First-principles data

Y3Mg3CuGa2 (P-62m) was studied in r²SCAN, where its shear modulus equals 44.1 GPa, its Young's modulus equals 108 GPa, its Poisson ratio equals 0.22, its density equals 4.54 g/cm³, its hydrostatic bulk modulus equals 65.0 GPa and its universal anisotropy index equals 0.68.

TiNb2C3 (C2/m) was studied in r²SCAN, where its absorption of a small sphere in water (400 to 700 nm) equals 13 μm²/μm³ and its absorption of a small sphere in water (700 to 1350 nm) equals 10 μm²/μm³.

C15H17N3O (P-1) was studied in r2SCAN+rVV10, where its bulk modulus equals 13 GPa.

MnZn2CoSe4 (P-42m) (uniaxial [001] strain of +1.5%) was studied in GGA-PBEsol (remark: doubtful), where its density of states within about 0.2 eV of the Fermi level equals 0.567 states/eV per atom, its spin polarisation near the Fermi level equals 100 %, its largest spin moment on one atom equals 3.383 μB, its energy relative to the unstrained cell equals 0.700 meV/atom and its uniaxial stress, positive in tension equals 0.451 GPa.

Within r2SCAN+rVV10, K2VP2S7 (C2/m) is found to have a theoretical least direct gap of 0.78 eV.

a film of YCuO2(10-10) on ScAl3N4(010) [wurtzite (11-20)] was studied in r2SCAN+rVV10 with HSE06 band edges, where its valence offset (film less substrate) equals 0.05 eV and its conduction offset (film less substrate) equals -1.06 eV.

Ta3Ge4Si2 (C222) was studied in r²SCAN, where its phonon-limited resistivity at 300 K equals 47 μΩ cm.

Na3BiO4 (P2/c) was studied in r²SCAN, where its electron effective mass equals 0.44 electron masses.

Within r²SCAN, the random-alloy phase of Tm0.5Ca0.5Ni2Ge2 (I4/mmm) is found to have a volume of 16 Å³ per atom.

Within r²SCAN, the (11-20) TaNb3N4 surface (P-6m2) is found to have a work function of 4.6 eV.

RbO3Br (R3m) was studied in r²SCAN, where its lattice constant a equals 6.198 Å, its lattice constant c equals 8.061 Å, its density equals 3.964 g/cm³ and its mean distance to the nearest neighbour equals 1.950 Å. When it is measured, a = 6.218, c = 8.099 Å (298 K, X-ray powder diffraction).

Within r²SCAN, AmS2O9 (P-1) is found to have an energy above hull of 71 meV/atom, a cohesive energy of 4.46 eV/atom, a density of 4.48 g/cm³ and a formation energy with spin-orbit coupling of -1.690 eV/atom.

Within r2SCAN+U, MnInO3 (P63cm) (at 600 K) is found to have a lattice thermal conductivity of 3.0 W/(m K), an isotopically pure lattice thermal conductivity of 3.0 W/(m K), a lattice thermal conductivity in 100 nm grains of 2.5 W/(m K), a lattice thermal diffusivity of 0.90 mm²/s, an isochoric heat capacity of 3.34 MJ/(m³ K) and a heat capacity weighted anharmonic linewidth percent of frequency of 6.7.

Ni2PdNpO8 (Cmmm) was studied in r2SCAN+U, where its states at Fermi level with spin-orbit coupling equals 0.46 per eV per atom.

Within r²SCAN, Tl4CdPu3O12 (Im-3m) is found to have an electron effective mass of 3.90 electron masses.

Within r2SCAN+rVV10 with HSE06 band edges, a film of SrO2(001) on hexagonal MoTe2(0001) is found to have a valence offset (film less substrate) of -1.11 eV and a conduction offset (film less substrate) of 2.38 eV.

Within GGA-PBEsol, a neutral missing tin atom (VSn) (site 2 of 3) in La2Ag3CuSn4 (P-4m2) (30-atom host supercell) is found to have a density of states within about 0.4 eV of the Fermi level of 0.450 states/eV per atom.

PdRh2S4 (Fd-3m) was studied in r²SCAN, where its plasma frequency equals 2.68 eV, its rms Fermi velocity equals 2.69 ×10⁵ m/s and its resistivity times mean free path equals 21.1 ×10⁻¹⁶ Ω m².

Within r²SCAN, Sr2Al3Ge (R-3m) is found to have an absorption of a small sphere in water (400 to 700 nm) of 17 μm²/μm³ and an absorption of a small sphere in water (700 to 1350 nm) of 3.8 μm²/μm³.

CuGa3P2Se2 (P-4m2) was studied in AFQMC on the volume (with the RPA's size correction), where its bulk modulus by AFQMC equals 79.8 GPa, its volume by AFQMC equals 20.78 Å³ per atom and its correction by AFQMC to the volume equals -1.1 %.

CaGa2P2 (R-3m) was studied in r²SCAN, where its distance to the next valence band equals 1.50 eV.

ZnBeTe2 (I-42d) (carriers: electrons) was studied in PBEsol, with HSE06's band energies, where its electron mobility from full matrix elements, along the best axis equals 250 cm²/(V s), its electron mobility in the basal plane, where the crystal is tetragonal, trigonal or hexagonal equals 250 cm²/(V s), its electron mobility along c, where the crystal is tetragonal, trigonal or hexagonal equals 70 cm²/(V s), its weighted electron mobility, the mobility times the density-of-states mass to the power 3/2 equals 110 cm²/(V s), its momentum relaxation time of electrons equals 42 fs and its size of the Seebeck coefficient with 10¹⁸ electrons per cm³, by that model equals 400 μV/K.

Within r²SCAN, Cu5Au4 (P-1) is found to have a states at the Fermi level of 0.28 per eV per atom.

Within HSE, Ta4N3 (I4/mmm) (uniaxial [001] strain of +2.4%) (remark: without LO-TO splitting) is found to have a highest zone-center phonon of 572 cm⁻¹.